First-principles data

Compound	Symmetry	System	measured	Theory	Remark	Net moment [μB per atom]
orthorhombic titanium(III) oxybromide	Pmmn	-	-	MS2	in its own antiferromagnetic order	0.0
orthorhombic TiTeO4	Pna21	-	-	r2SCANh	-	0.0
orthorhombic YMn2Se4	Cmcm	-	-	r2SCAN	-	1.3
rhombohedral In3Se	R-3m	-	-	r2SCAN+rVV10	-	0.0
tetragonal CePd5Al2	I4/mmm	-	saturation moment per atom 0.25 μB (tetragonal ZrNi2Al5-type, single crystal, in a saturating field, 0.3 K, capacitive Faraday magnetometry)	r2SCAN	-	0.1
BaSr2Au8Sn3	Pnnm	-	-	r2SCAN	-	0.0
tetragonal La2Pd4Ge3As	P4mm	-	-	r2SCAN	-	0.0
Y4NpN5	I4/m	-	-	r2SCAN	-	0.0
Y6NiPd	Pmc21	-	-	r2SCAN	-	0.2
tetragonal Mn5ZnGa2	I4/mmm	-	-	r2SCAN	-	2.1
EuPdGe	P21/c	-	-	r2SCAN	-	0.0
monoclinic La8CN3	C2/m	-	-	r2SCAN+rVV10	-	0.2
tetragonal NpRh2Ge2	I4/mmm	(110) in-plane biaxial strain of +1.5%	-	PBEsol	-	0.8
monoclinic NdZr3Ta2	P21/m	-	-	r2SCAN	4f moments left out	0.0
tetragonal FeIr2Cd3	P4/mmm	-	-	MS2	not the ground state	0.5
VFe2NiPt	P2/m	1 + 1 superlattice	-	r2SCAN	doubtful	0.9
iron dichloride	-	2D sheet, 2L, θ = 180°, Cl atop Cl	-	r2SCAN	-	1.3
orthorhombic CrFeP2	Pmc21	-	-	r2SCAN	-	0.0
tetragonal SnIrO4	I41md	-	-	r2SCAN+rVV10	the magnetic order is undecided	0.2
RbLiPuCl6	P-31c	-	-	r2SCAN+rVV10	-	0.4
trigonal Ba3VSe5	P-3c1	-	-	r2SCAN+rVV10	the magnetic order is undecided	0.3
monoclinic Na5Mg10In4GaTe20	P21	-	-	r2SCAN+rVV10	-	0.0
rhombohedral SnGeSe2	R3m	-	-	r2SCAN	-	0.0
trigonal CaMg2P2	P-3m1	-	-	r2SCAN+rVV10	-	0.0